r2SCAN+U gives F₆Na₂W (#136) a volume of 14 Å³ per atom. LDA gives HgPtTl (#189) a volume of 20 Å³ per atom. HSE06 gives CdMgS₂Se₂Zn₂ (#6) a volume of 24 Å³ per atom. r²SCAN predicts that FeRu₂Ta (#225) has a volume of 15 Å³ per atom. r²SCAN predicts that CoRhS₄ (#14) has a volume of 15 Å³ per atom. r²SCAN predicts that rock-salt LaS (Fm-3m) has a volume of 26 Å³ per atom. In experiments on it, the volume is 25.08 Å³/atom (diffraction). PET-MAD-S 1.6 (machine-learned potential) predicts that K5NaO2Po (P4/mmm) has a volume of 32 Å³ per atom. SCAN predicts that YCrO4 (I41/amd) has a volume of 13 Å³ per atom. When it is measured, the volume is 13.17 Å³/atom (diffraction). r²SCAN predicts that the random-alloy phase of CuIn₀.₂₅B₀.₇₅Se₂ (#122) has a volume of 19 Å³ per atom. r²SCAN predicts that Cr3Al (Fm-3m) has a volume of 14 Å³ per atom. r²SCAN predicts that CaCs₂F₆Zn (#164) has a volume of 20 Å³ per atom. r²SCAN gives NbTe₄Zr₄ (#87) a volume of 25 Å³ per atom. PBEsol predicts that NiSbY (#216) has a volume of 21 Å³ per atom. In the lab, it shows a volume of 20.96 Å³/atom (diffraction). r²SCAN predicts that B₂S₆SnTi (#148) has a volume of 20 Å³ per atom. r2SCANh gives orthorhombic I (Cmce) a volume of 45 Å³ per atom. As measured, it has a volume of 41.15 Å³/atom (100 K, diffraction). HSE06 gives MgIr2Ga (Fm-3m) a volume of 14 Å³ per atom.